Calculated properties

formula	space group	case	method	result	observed
Na2Pd3S4	Fddd	-	r²SCAN	m<sub>e</sub>* along b 0.70 m0; m<sub>e</sub>* along c 0.74 m0; electron effective mass along the a axis 2.5 m0	-
SnCdAs<sub>2</sub>	P-4m2, no. 115	+1.2% biaxial strain in the (001) plane	r²SCAN	lowest optical phonon frequency at Γ (imaginary shown as negative) 46.67 1/cm; orientation-averaged phonon thermal conductivity at room temperature 10.83 W/(m K); κ<sub>lat</sub> ⊥ c at room temperature 11.59 W/(m K); lattice thermal conductivity in the c direction at room temperature 9.319 W/(m K); isotropic average of the lattice thermal conductivity tensor at room temperature in the absence of isotopic disorder 11.15 W/(m K)	unstrained SnCdAs2 (I-42d): thermal conductivity = 4 W/(m K) (298 K), thermal conductivity = 6 W/(m K) (polycrystal, 98% dense, 295 K, less the electrons' part, steady state and laser flash)